Simulation summary

Crystal	Symmetry	Case	measured	Theory	Remark	Result
monoclinic Cs₃Ni₃S₈Ta₂	C2, no. 5	-	-	r²SCAN+rVV10	-	effective mass of holes in the b direction 5.8 m_e; hole effective mass m_h* at 8° to the [101] axis 7.7 m_e; hole effective mass at 22 degrees from the crystallographic c direction 26 m_e
tetragonal GeIn₂N₄Zn	I4̄2m, no. 121	electron carriers	-	HSE06 with spin–orbit coupling	-	peak thermoelectric power factor per relaxation time at 300 K 1.5 ×10¹⁰ W/(m K² s); peak thermoelectric power factor per relaxation time at 600 K 4.0 ×10¹⁰ W/(m K² s); peak thermoelectric power factor per relaxation time at 900 K 7.3 ×10¹⁰ W/(m K² s)
rhombohedral Cl₈Fr₆Sn	R3̄, no. 148	-	-	r²SCAN+rVV10	-	energy separation ΔE to the next valence band 1.16 eV
rhombohedral sodium hexafluorobismuthate	R3̄, no. 148	-	-	r²SCAN	-	√⟨u²⟩ per Cartesian component for Na at 0 K 0.070 angstrom; √⟨u²⟩ per Cartesian component for Bi at 0 K 0.040 angstrom; √⟨u²⟩ per Cartesian component for F at 0 K 0.077 angstrom
trigonal HfS₂Se₂Ti	P3̄m1, no. 164	pressurized to 6 GPa	-	r²SCAN+D3(BJ)+SOC	-	V/N 19.7 A^3/atom
tetragonal Ga₁₆La₄Rh₃	P4/mmm, no. 123	-	-	r²SCAN	-	⟨V_Bader⟩(La) 21.3 Å3; ⟨V_Bader⟩(Rh) 20.7 Å3; ⟨V_Bader⟩(Ga) 18.8 Å3
Ga3ZrI7	Cm	-	-	r²SCAN+rVV10	-	V_zz at the Zr nucleus -0.61 ×10²¹ V/m²; η_Q(Zr) 0.46; magnitude of C_Q(Zr) 2.60 MHz; highest ν_NQR(Zr) 0.752 MHz
orthorhombic Cs₂Te₄Zn₃	Ibam, no. 72	-	-	r²SCAN+rVV10	-	ΔE_hull 0.0 meV/atom; cohesive energy 2.71 eV/atom; density ρ 5.28 g cm⁻³; heat of formation with spin-orbit effects included -0.853 eV/atom
tetragonal ordered Ta₀.₈Nb₀.₂C	I4/m, no. 87	-	-	HSE06	-	DOS within ~0.2 eV of E_F 0.268 states/eV per atom
tetragonal AgIn₅Te₈	P4̄2m, no. 111	-	-	r²SCAN+rVV10 and r²SCAN	-	phonon frequency ω of the mode with the highest Raman intensity 98 cm⁻¹; area percentage of the strongest Raman peak 26; Raman efficiency dS/dΩ of the most intense line 13000 ×10⁻⁹ per cm per sr; summed Raman efficiency ΣS_i (all peaks) 52000 ×10⁻⁹ per cm per sr; average ion-clamped dielectric constant 9.36
orthorhombic As₄Ca₃In₂	Pnnm, no. 58	neutral In vacancy, under indium-rich conditions	-	r²SCAN+rVV10	-	energy of formation with atoms fixed at their unrelaxed positions 3.35 eV
cubic Pd₇Ti	Fm3̄m, no. 225	-	-	r²SCAN	-	unit-cell edge length a 7.806 angstrom; density ρ 11.07 g cm⁻³; ⟨d_NN⟩ 2.760 angstrom; shortest center-to-vertex distance in the Ti coordination polyhedron 2.760 angstrom; longest Ti bond length in the first coordination shell 2.760 angstrom
rhombohedral Co₄Hf₃Zn	R3̄m, no. 166	-	-	r²SCAN	-	n(Hf 5d) per atom summed over filled states 3.3; E_F-referenced center of mass of the occupied Hf 5d partial DOS -2.49 eV; n(Co 3d) per atom summed over filled states 7.9; E_F-referenced center of mass of the occupied Co 3d partial DOS -1.93 eV; n(Zn 3d) per atom summed over filled states 9.9; E_F-referenced center of mass of the occupied Zn 3d partial DOS -6.94 eV
Mg2SiO4	P-3m1	+2.4% uniaxial strain along [11-20]	unstrained Mg2SiO4 (forsterite): refractive index 1.67 (at 589 nm, single value for birefringent crystal)	PBEsol	-	softest optical mode frequency at q = 0 (negative if unstable) 146.5 cm⁻¹; relative permittivity ε_r (electronic contribution, averaged over directions) 2.892; mean long-wavelength refractive index 1.700
Ba₀.₃₅Sr₀.₆₅WO₄	I4₁/a, no. 88	random-alloy phase	-	r²SCAN	-	E_f -2.88 eV/atom
Cs2MgH4	I4/mmm	-	-	diffusion Monte Carlo on cohesion (with LDA's fixed nodes)	-	E_coh (DMC) 2.13 eV/atom
GeSe2	Fdd2	holes	-	r²SCAN with spin–orbit coupling	The holes are so heavy that they may hop rather than move in bands, which the calculation assumes	peak thermoelectric power factor per relaxation time at 300 K 7.3 ×10¹⁰ W/(m K² s); peak thermoelectric power factor per relaxation time at 600 K 9.4 ×10¹⁰ W/(m K² s); peak thermoelectric power factor per relaxation time at 900 K 11 ×10¹⁰ W/(m K² s)
Sr2Ni3RhGe4	P-4m2	-	-	r²SCAN	-	ρλ product along the least favorable axis 34.4 ×10⁻¹⁶ Ω m²; transport spin polarization P_t 8 %
monoclinic Ag₃Pt	C2/m, no. 12	-	-	N12	-	softest optical mode frequency at q = 0 (negative if unstable) 78.29 cm⁻¹
mullite-type Al₂Bi₂Ga₂O₉ (100)	-	outermost layer Bi, subsurface Ga, from the bulk band edges	-	HSE06	-	surface electron affinity (EA) 1.51 eV
tetragonal AsLa₅NSb₂	P4/mmm, no. 123	-	-	r²SCAN+rVV10	-	n(La 5d) per atom summed over filled states 1.9; E_F-referenced center of mass of the occupied La 5d partial DOS -2.26 eV; n(La 4f) per atom summed over filled states 0.2; E_F-referenced center of mass of the occupied La 4f partial DOS -2.07 eV; n(Sb 5s) per atom summed over filled states 1.5; E_F-referenced center of mass of the occupied Sb 5s partial DOS -9.36 eV
monoclinic Br₆CaSr₂	C2/m, no. 12	+1.5% [001] uniaxial strain, lateral dimensions fixed	-	GLLB-SC	-	calculated minimum direct band gap 7.773 eV
monoclinic AuBa₄Sr₂	C2/m, no. 12	-	-	r²SCAN	-	DOS at the Fermi level (SOC included) 0.68 per eV per atom
triclinic silica	P1, no. 1	-	volume 14.74 Å³/atom (diffraction)	HSE06	-	V/N 17.1 A^3/atom